{"formula": "cubic cobalt diselenide", "xc": "OFR2", "volume [Å³/atom]": 16, "expt.": "volume 16.76 Å³/atom (diffraction)"}